[r2SCAN] orthorhombic CrSi2 (Fddd): rms displacement along one axis at 298 K (Cr) = 0.049 Å, rms displacement along one axis at 298 K (Si) = 0.060 Å
[r²SCAN+rVV10] rhombohedral Al6Ge5 (R-3c): bulk modulus = 76 GPa
[r2SCAN] Cs4AgCa3F12 (Im-3m): formation energy = -3.30 eV/atom
[r²SCAN+rVV10 with HSE06 band edges] monoclinic LiAl(NH2)4 (P2_1/c), Al_Li (remark: further charges may be stable): emission width at 300 K (hole capture at charge +1) = 0.84 eV
[r2SCAN] orthorhombic LaPt4Si (Cmcm): field gradient Vzz (La) = 4.10 ×10²¹ V/m², quadrupole coupling size (La) = 20.4 MHz, highest NQR line (La) = 4.37 MHz, field gradient Vzz (Si) = 2.97 ×10²¹ V/m², field gradient's asymmetry (Si) = 0.08
[PBE0] monoclinic WCl4 (C2/m): spin moment of W = 0.00 μB
[r²SCAN+U] monoclinic SrLaMnNbO6 (Pc): shear modulus = 65 GPa, Young's modulus = 169 GPa
[r2SCAN] monoclinic BiCd4O(BO3)3 (Cm): energy above hull = 3 meV/atom, cohesive energy = 4.84 eV/atom, density = 6.42 g/cm³, formation energy with spin-orbit coupling = -1.837 eV/atom
[r2SCAN] monoclinic Sc2Co2Ge2C (C2/m): mean Bader charge (Sc) = 1.62 e, mean Bader charge (Co) = -0.13 e, mean Bader charge (Ge) = -0.79 e, mean Bader charge (C) = -1.39 e
[HSE06] Ti3Cu4 (I4/mmm), -2% biaxial strain in the (001) plane: density of states within about 0.2 eV of the Fermi level = 0.304 states/eV per atom, spin polarisation near the Fermi level = -3.43 %, largest spin moment on one atom = 0.575 μB, energy relative to the unstrained cell = 7.513 meV/atom, mean in-plane stress, positive in tension = -4.400 GPa [experimental value: unstrained Ti3Cu4 (I4/mmm): ordered moment 0.17 μB (single crystal, for Ti, 5 K, single-crystal neutron diffraction)]
[r2SCAN] hexagonal Rb2GeF6 (P6_3mc): electron mass (in the ab plane) = 0.62 m_e, electron mass (along c) = 0.63 m_e
[r2SCAN] orthorhombic Hf4GeC2 (Cmcm): bulk modulus = 183 GPa